Simulation summary

When KH₂PO₄ (#122) is calculated with HSE06, the computed least direct gap is 7.61 eV and the computed band gap with spin-orbit coupling is 7.59 eV. In the lab, it shows a band gap of 6.95 eV (298 K) and a band gap of 7.6 eV (tetragonal paraelectric).
When ZnBe₃MoN₄ (#160) is calculated with HSE06, the computed least direct gap is 2.38 eV.
When PbRuF₅ (#15) is calculated with r²SCAN, the computed least direct gap is 0.82 eV and the computed band gap with spin-orbit coupling is 0.79 eV.
When C₁₁H₂₀Cl₃NO₃ (#4) is calculated with HSE06, the computed least direct gap is 5.78 eV and the computed band gap with spin-orbit coupling is 5.78 eV.
When C₆H₁₃NO₂ (#1) is calculated with HSE06, the computed least direct gap is 6.88 eV and the computed band gap with spin-orbit coupling is 6.82 eV.
When TaF5 (P21/c) is calculated with r2SCAN+rVV10, the computed least direct gap is 6.28 eV and the computed band gap with spin-orbit coupling is 6.15 eV.
When Ac(OH)Br₂ (#11) is calculated with HSE06, the computed least direct gap is 5.68 eV, the computed band gap with spin-orbit coupling is 5.12 eV and the computed least direct gap with spin-orbit coupling is 5.59 eV.
When MgV₂Se₄ (#12) is calculated with HSE06+D3, the computed least direct gap is 1.56 eV and the density is 5.40 g/cm³.
We ran HSE06 on K₂TlUBr₈ (#10) and found that its computed least direct gap is 1.07 eV.
When BaS4O13 (C2/c) is calculated with PBE0, the computed least direct gap is 7.92 eV, the density is 2.84 g/cm³ and the energy above competing phases is -27 meV/atom.
We ran HSE06 on Ag₂NpBr₅ (#1) and found that its computed least direct gap is 3.09 eV.
We ran HSE06 on AgCrP₂Se₆ (#5) and found that its computed least direct gap is 1.57 eV.